sX-LDA run on orthorhombic NbTaB₄ in Pmma, #51, 2/2 superlattice finished: calculated band gap = 0.00 eV
hybrid DFT (HSE06) run on Fr2RbK3H6 in Cm finished: calculated band gap = 3.31 eV
hybrid DFT (HSE06) run on monoclinic UNa₅S₅ in C2/m, #12 finished: calculated band gap = 2.67 eV
hybrid DFT (HSE06) run on monoclinic Sn₂Li₂S₃ in C2/m, #12 finished: calculated band gap = 0.87 eV
DFT (PBEsol) run on cubic Ga₂MnV in F4̄3m, #216 finished: calculated band gap = 0.00 eV
PBEsol+D3(BJ) run on BeCdZnSe3 in Imm2 finished: calculated band gap = 1.47 eV
hybrid DFT (HSE06) run on monoclinic PtTh₆C₄ in C2/m, #12 finished: calculated band gap = 0.00 eV
hybrid DFT (HSE06) run on TiS2 in R-3m finished: calculated band gap = 0.57 eV [measured: TiS2 (P-3m1): band gap = 0.3 eV (give or take 0.1, an indirect gap, at an unstated temperature, by angle-resolved photoemission, on a nearly stoichiometric sample)]
hybrid DFT (HSE06) run on tetragonal AuAg₂F in P4/mmm, #123 finished: calculated band gap = 0.00 eV
hybrid DFT (HSE06) run on Yb2(CN2)3 in R-3c finished: calculated band gap = 3.31 eV
hybrid DFT (HSE06) run on monoclinic HgMg₂BiNa₇TeO₁₂ in C2, #5 finished: calculated band gap = 2.62 eV
hybrid DFT (HSE06) run on monoclinic ScCs₃S₃ in C2/m, #12 finished: calculated band gap = 3.57 eV